DFT results

In in I4/mmm, at 2 GPa by GGA-PBEsol -> density of states N(E) averaged over approximately E_F ± 0.2 eV 0.427 states/eV per atom, average v_F 15.52 10⁵ m/s, Drude ħω_p (rms average over x, y and z) 11.12 eV, ab-plane unscreened plasma frequency 11.34 eV, ω_p ∥ c 10.65 eV, direction-averaged ρλ 6.692 10⁻¹⁶ Ω m² [lab value: In (I4/mmm) at ambient pressure: plasma energy 10.9 eV (unrestricted Drude plus two-Lorentz fit)]
Pb4C3Ge in P-4m2, at 6 GPa by LDA -> density of states N(E) averaged over approximately E_F ± 0.2 eV 0.121 states/eV per atom
orthorhombic PtCu3 in Pmmm by GGA-PBEsol -> density of states N(E) averaged over approximately E_F ± 0.2 eV 0.358 states/eV per atom, average v_F 6.651 10⁵ m/s, Drude ħω_p (rms average over x, y and z) 6.347 eV, direction-averaged ρλ 9.435 10⁻¹⁶ Ω m²
shandite-type Ni3Sn2S2 in R-3m, +1.5% biaxial strain in the (0001) plane by GGA-PBE -> density of states N(E) averaged over approximately E_F ± 0.2 eV 0.484 states/eV per atom